Computed values

Sr2LaTaN4 (space group Pmn21) | r2SCAN meta-GGA | elastic constant C44 46.0 GPa | elastic constant C55 42.3 GPa | elastic constant C66 1.4 GPa
Sr2BiZrO6 (space group P21/c) | r2SCAN meta-GGA | plasma energy 2.31 eV | √⟨v_F²⟩ 3.27 ×10⁵ m/s | product of electrical resistivity ρ and carrier mean free path λ 31.6 ×10⁻¹⁶ Ω m² | lowest plasma frequency ωp 2.29 eV | largest principal plasma frequency 2.33 eV | ρλ along the most favorable axis 30.7 ×10⁻¹⁶ Ω m²
RbInPo (space group Cmcm, #63), (0 0 1) face, 5.5 Å thick film | HSEsol (remark: doubtful: this k-mesh is coarse for a metal) | surface electron affinity (EA) 2.31 eV
FeCo5Ga4 (space group P4/mmm) | r2SCAN meta-GGA | energy width of the hyperbolic regime 0.00 eV | CIELAB chroma C*ab 2 | color coordinate L* 77 | color coordinate a* -2 | CIE b* 1 | minimum plasma frequency over polarization directions 2.29 eV
Tl2ErBiS4 (space group P2/m, #10) | r²SCAN+rVV10 (remark: 4f levels left out) | E_hull 1 meV per atom | ρ_calc 7.29 g/cm3 | energy of formation including the spin-orbit interaction -1.051 eV/atom
TiRhCoGa (space group I-4m2) | GGA-PBEsol | V/N 13.0 Å³ per atom
NaLiOsCl6 (space group P-31c) | r2SCAN meta-GGA | unsigned on-site spin magnetic moment (Os, w/ SOC) 1.09 μ_B
Ca4BiSe2I (space group I4/mmm, #139) | r²SCAN+D4 | one-third of the trace of the high-frequency dielectric tensor 6.332 | n∞ (orientational average) 2.516
Na4Ag (space group I41/a) | r2SCAN meta-GGA | average imaginary part of the interband relative permittivity (800–2500 nm) 28
ordered MnFeCoGa0.5Al0.5 (space group P-4m2, #115) | r2SCAN meta-GGA | iron site moment -1.74 μ_B | cobalt site moment 1.48 μ_B
huttonite (thorium orthosilicate) | r2SCAN meta-GGA | centre of the most intense infrared absorption band 965 cm-1 | absolute infrared intensity of the most intense band 813 km/mol | sum of infrared (IR) band intensities 5537 km/mol | highest polar longitudinal optical phonon frequency 1057 cm-1
ordered Zr0.5Ti0.5Rh (space group Cmcm, #63) | r2SCAN meta-GGA | shear modulus of elasticity 58.2 GPa | E 158 GPa | negative ratio of transverse to axial strain 0.36 | ρ_calc 8.69 g/cm3 | bulk modulus under hydrostatic loading 182 GPa | elastic anisotropy (universal index) 0.80
PtAuTe4 (space group C2/m, #12) | r²SCAN+rVV10 | ρλ product along the least favorable axis 28.5 ×10⁻¹⁶ Ω m²
La8LuSc7O24 (space group P-1, #2) | HSE06 hybrid DFT | formation energy from the elements -3.66 eV/atom
Pd8Cu2Sn (space group C2/m, #12) | r2SCAN meta-GGA | plasma energy 4.04 eV | √⟨v_F²⟩ 3.89 ×10⁵ m/s | product of electrical resistivity ρ and carrier mean free path λ 14.0 ×10⁻¹⁶ Ω m² | lowest plasma frequency ωp 3.73 eV | largest principal plasma frequency 4.47 eV | ρλ along the most favorable axis 12.3 ×10⁻¹⁶ Ω m²
silver tetrathiophosphate (Ag3PS4) (space group Pmn2_1, #31), uniaxial [010] strain of -3.6% | GLLB-SC | calculated E_gap 2.30 eV [lab value: unstrained Ag3PS4 (Pmn21): band gap = 2.43 eV (powder, diffuse reflectance)]
Cd3BeSe4 (space group P-43m, #215), Cu substitutional on Cd (CuCd) | r²SCAN+rVV10, against HSE06's band edges | defect emission peak energy 0.53 eV | classical capture barrier 0.40 eV
La6In2CO (space group Fm-3m), Si substituting for C, 1 in 4 | r²SCAN+SOC | density of states N(E) averaged over approximately EF ± 0.4 eV 0.527 states/eV per atom
Cs2BeZrSe4 (space group Fddd) | r²SCAN+rVV10 | formation energy from the elements -1.40 eV/atom
CrNbF6 (space group P-1) | r²SCAN+U | Vzz(Cr) -5.28 ×10²¹ V/m² | asymmetry parameter of the electric field gradient at Cr 0.23 | Cr quadrupolar coupling constant CQ (absolute value) 19.2 MHz | highest nuclear quadrupole resonance frequency of chromium 9.66 MHz | Vzz(Nb) 4.62 ×10²¹ V/m² | asymmetry parameter of the electric field gradient at Nb 0.11
GaGeTe (space group R-3m) | r²SCAN+rVV10 | calculated E_gap 0.53 eV
CuGaSnSe4 (space group I-4) | r²SCAN+rVV10 | calculated lowest direct bandgap 0.78 eV | calculated Eg (with SOC) 0.71 eV [lab value: CuGaSnSe4 (tetragonal): band gap = 1.42 eV]
YUC2 (space group R-3m, #166) | r2SCAN meta-GGA | Vzz(Y) -4.44 ×10²¹ V/m² | asymmetry parameter of the electric field gradient at Y 0.01 | Vzz(C) 0.57 ×10²¹ V/m² | asymmetry parameter of the electric field gradient at C 0.03
Pb6HgS6Se (space group R3m, #160) | r2SCAN meta-GGA (remark: without LO-TO splitting) | highest optical phonon frequency at Γ 253 cm-1
Sn3GeO5 (space group P21), holes | HSE06 + SOC | thermopower at 900 K for a doping level of 1e+18 cm⁻³ 635 μV/K | thermopower at 900 K for a doping level of 1e+19 cm⁻³ 437 μV/K | thermopower at 900 K for a doping level of 1e+20 cm⁻³ 247 μV/K | thermopower at 900 K for a doping level of 1e+21 cm⁻³ 95 μV/K
Dy5Mo2O12 (space group C2, #5) | r²SCAN+U | effective hole mass along a direction 3° from the a axis 13 m₀ | hole eff. mass (b direction) 49 m₀
LiBiCdF6 (space group P-31c, #163) | r2SCAN meta-GGA | conduction-band effective mass 0.76 m₀
KCuAm2Se4 (space group Cmcm, #63) | r²SCAN+rVV10 | V/N 26.4 Å³ per atom
AgIn3As2Te2 (space group P-4m2, #115) | HSE06 hybrid DFT | calculated E_gap 0.37 eV
AuSnCo6In4 (space group P3m1) | MACE-MPA-0 (machine-learned potential) | V/N 16.6 Å³ per atom
cubic perovskite barium tin oxide, vacant Ba site (VBa), defect formation energy minimized over growth conditions | r²SCAN with HSE06 band edges | defect formation energy E^f for a mid-gap Fermi level 3.57 eV
Tl2CuNiCl6 (space group I4/mmm, #139) | r²SCAN+U | copper site moment -0.50 μ_B | nickel site moment 1.62 μ_B